DFT results

| compound | space group | system | theory | average volume per atom [Å³/atom] | measured |
|---|---|---|---|---|---|
| monoclinic S5 Se1 Sn2 W1 | #8 | - | r2SCAN+rVV10 | 22.6 | - |
| CV2 | P-3m1 | +1.2% uniaxial strain along [11-20] | MS-B86bl | 10.8 | unstrained CV2 (Pbcn): volume = 10.99 Å³/atom (diffraction) |
| tetragonal Nb1 Ni2 V5 | #115 | - | PBEsol | 12.9 | - |
| orthorhombic lanthanum sesquisulfide | #62 | - | LAK | 26.2 | volume = 25.78 Å³/atom (diffraction) |
| trigonal As2 O6 Sr1 | #162 | - | r2SCAN | 12.5 | - |
| OsIn3 | P42/mnm | - | r2SCAN | 22.7 | - |
| orthorhombic Ca2 Cu1 In3 | #25 | - | r2SCAN | 24.8 | - |
| orthorhombic I4 Li2 V1 | #65 | - | r2SCAN+U+rVV10 | 29.4 | - |
| orthorhombic ordered AlP0.75As0.25 | #38 | - | LDA | 20.6 | - |
| rhombohedral Fe2 Sb3 | #167 | - | r2SCAN | 20.9 | - |
| tetragonal Br1 Cl4 Cs2 I1 Sn1 | #107 | - | TM | 33.2 | - |
| Ca7ZnF16 | F-43m | no spin | PBE0 | 13.5 | - |